Calculated properties

Q: What does HSE06 hybrid DFT give for Gd(CO3)F (space group P-62m)?
A: The computed least direct gap is 6.88 eV.

Q: What does HSE06 hybrid DFT give for Na2Zn2O3 (space group P21/c)?
A: The computed least direct gap is 2.72 eV.

Q: What does HSE06 hybrid DFT give for rhombohedral Cd3Ag6Sb4Se9S3 (space group R3, #146)?
A: The computed least direct gap is 1.53 eV and the computed band gap with spin-orbit coupling is 1.46 eV.

Task: estimate the PBE0 result for cubic Ga5Gd3O12 (space group Ia-3d, #230).
Answer: computed least direct gap 5.89 eV
In experiments on Ga5Gd3O12 (Ia-3d), the band gap is 5.66 eV (single crystal, spectroscopic ellipsometry and transmittance).

Q: What does HSE06 hybrid DFT give for monoclinic CoLa2GeO6 (space group P2_1/c, #14)?
A: The computed least direct gap is 4.38 eV.

Task: estimate the HSE06 hybrid DFT result for tetragonal Ca2Sb (space group I4/mmm, #139).
Answer: computed least direct gap 0.62 eV and computed band gap with spin-orbit coupling 0.43 eV

Q: What does HSE06 hybrid DFT give for BaSrCeZrO6 (space group P-1)?
A: The computed least direct gap is 4.29 eV and the computed band gap with spin-orbit coupling is 4.19 eV.

Task: estimate the HSE06 hybrid DFT result for monoclinic LaRbGeSeS3 (space group P2_1, #4).
Answer: computed least direct gap 3.43 eV

Task: estimate the HSE06 hybrid DFT result for monoclinic Hg2SrCl6 (space group C2/m, #12).
Answer: computed least direct gap 3.52 eV, computed band gap with spin-orbit coupling 3.42 eV and computed least direct gap with spin-orbit coupling 3.51 eV

Task: estimate the HSE06 hybrid DFT result for monoclinic In6Ba8O17 (space group C2/m, #12).
Answer: computed least direct gap 1.67 eV and computed band gap with spin-orbit coupling 1.66 eV

Q: What does HSE06 hybrid DFT give for tetragonal PtBa2Se (space group P4/mmm, #123)?
A: The computed least direct gap is 1.60 eV, the computed band gap with spin-orbit coupling is 1.52 eV and the computed least direct gap with spin-orbit coupling is 1.52 eV.

Task: estimate the HSE06 hybrid DFT result for orthorhombic MgNa2Po2 (space group Ibam, #72).
Answer: computed least direct gap 1.79 eV, computed band gap with spin-orbit coupling 1.06 eV and computed least direct gap with spin-orbit coupling 1.06 eV

Q: What does HSE06 hybrid DFT give for tetragonal MgBa2F6 (space group I4/mmm, #139)?
A: The computed least direct gap is 9.03 eV and the computed band gap with spin-orbit coupling is 8.95 eV.

Q: What does r2SCAN+rVV10 give for triclinic P4O7Se (space group P-1, #2)?
A: The computed least direct gap is 3.90 eV.

Q: What does HSE06 hybrid DFT give for Ca5BC4Cl3 (space group Cmcm)?
A: The computed least direct gap is 1.81 eV and the computed band gap with spin-orbit coupling is 1.43 eV.

Q: What does HSE06 hybrid DFT give for triclinic C12H12AgN3O5 (space group P-1, #2)?
A: The computed least direct gap is 3.46 eV and the computed band gap with spin-orbit coupling is 3.40 eV.

Q: What does HSE06 hybrid DFT give for monoclinic PuCdNa2Se4 (space group P2/m, #10)?
A: The computed least direct gap is 1.11 eV.

Q: What does r2SCAN+rVV10 give for trigonal IrNaCsCl6 (space group P312, #149)?
A: The computed least direct gap is 0.28 eV.

Q: What does HSE06 hybrid DFT give for monoclinic ordered Cs0.5Li0.5RuO4 (space group C2/m, #12)?
A: The computed least direct gap is 1.13 eV.

Q: What does HSE06 hybrid DFT give for monoclinic ordered Mg0.5Zn0.5Se2 (space group P2_1/c, #14)?
A: The computed least direct gap is 2.29 eV.

Q: What does HSE06 hybrid DFT give for trigonal CaSr2Sb2 (space group P-3m1, #164)?
A: The computed least direct gap is 1.19 eV, the computed band gap with spin-orbit coupling is 0.86 eV and the computed least direct gap with spin-orbit coupling is 1.16 eV.

Q: What does GW (G0W0 from r2SCAN) give for trigonal RhLaTeO6 (space group P-31c, #163)?
A: The computed least direct gap is 4.08 eV, the quasiparticle weight at valence top is 0.74, the quasiparticle weight at conduction bottom is 0.80, the computed band gap with spin-orbit coupling is 3.94 eV and the computed least direct gap with spin-orbit coupling is 4.04 eV.

Task: estimate the HSE06 hybrid DFT result for monoclinic MnBiO2Cl (space group P2_1/m, #11).
Answer: computed least direct gap 3.87 eV and computed band gap with spin-orbit coupling 3.61 eV

Task: estimate the HSE06 hybrid DFT result for monoclinic Al5In4Be4LiSi6N20 (space group Pc, #7).
Answer: computed least direct gap 4.61 eV and energy above competing phases 69 meV/atom